We ran DFT (r2SCAN) on orthorhombic Al5 La2 Pd3 in Ibam, orthorhombic and found that its atomic volume is 19.9 Å3/atom.

When tetragonal Cl2 Cs1 Cu1 in I4/mcm, tetragonal is calculated with r2SCAN+rVV10, the formation energy from the elements is -1.48 eV/atom.

When AlB2-type lutetium diboride in P6/mmm, hexagonal is calculated with DFT-PBEsol, the atomic volume is 10.9 Å3/atom. As measured, it has a volume of 11.26 Å³/atom (diffraction).

We ran DFT-PBEsol on WC-type molybdenum monophosphide (at 6 GPa) and found that its lowest optical phonon frequency at Γ (imaginary shown as negative) is 425.0 cm⁻¹, its ρ_ph(300 K) in the ab plane is 10.56 μΩ·cm, its c-axis electron-phonon resistivity at room temperature is 7.651 μΩ·cm, its EPC constant λ is 0.261 and its electronic MFP λ_e (T = 300 K) is 12.06 nm.

We ran hybrid DFT (HSE06) on 2H-tungsten(IV) sulfide and found that its calculated min. direct gap is 2.28 eV. Experimentally, WS2 (P63/mmc) has a smallest direct gap of 1.97 eV (spectroscopic ellipsometry).

When Al3Ag in P4/mmm is calculated with PET-OMAD-S (machine-learned potential), the atomic volume is 16.1 Å3/atom.

When Pb4SnTe5 in I4/mmm is calculated with GFN1-xTB (tight binding), the lowest optical phonon frequency at Γ (imaginary shown as negative) is 21.62 cm⁻¹.

When cubic Al3 Co4 Mn1 in Im-3m, cubic is calculated with r2SCAN+rVV10, the volumetric mass density is 6.87 g/cm3, the formation energy ΔE_cp relative to the most competing phases is 22 meV/atom, the atomization energy per atom is 4.76 eV/atom and the D(E_F) is 0.41 per eV per atom.

We ran hybrid DFT (HSE06) on o-phosphoric anhydride and found that its calculated E_g is 7.63 eV. As measured, P2O5 (amorphous) has an optical gap of 8.6 eV (UV absorption edge).

When Li2CoO2F in P-3m1 is calculated with r2SCAN+U, the C_Q(⁷Li) is 0.020 MHz.

We ran DFT (r2SCAN) on rhombohedral Ba2 Cu1 Zn1 in R3m, rhombohedral and found that its formation energy from the elements is -0.12 eV/atom.

When cubic Sn1 Ti3 in Pm-3n, cubic is calculated with DFT (r2SCAN), the volumetric mass density is 5.96 g/cm3, the formation energy ΔE_cp relative to the most competing phases is -48 meV/atom, the atomization energy per atom is 4.67 eV/atom and the D(E_F) is 0.61 per eV per atom. In experiments on Sn1 Ti3 (P63/mmc), the density is 6 g/cm³.

When tetragonal Mg1 S1 Se2 Zn2 in I-4m2, tetragonal is calculated with PET-OMAD-S (machine-learned potential), the shear modulus (VRH average) is 22.38 GPa, the Hill Young's modulus E_H is 59.69 GPa, the elastic constant C11 is 99.50 GPa, the elastic constant C12 is 28.82 GPa, the elastic constant C13 is 49.85 GPa and the elastic constant C33 is 82.37 GPa.

When trigonal Al3 Cu1 Ni1 in P3m1, trigonal (fixed PtNiAl3 cell) is calculated with LDA (VWN), the DOS near E_F (about ±0.2 eV) is 0.204 states/eV per atom.

We ran optB86b-vdW on alpha-Zr in P63/mmc (at 4 GPa) and found that its lowest optical phonon frequency at Γ (imaginary shown as negative) is 65.77 cm⁻¹.

When RbBaGaThTe5 in Cmc21 is calculated with hybrid DFT (HSE06), the calculated min. direct gap is 1.26 eV.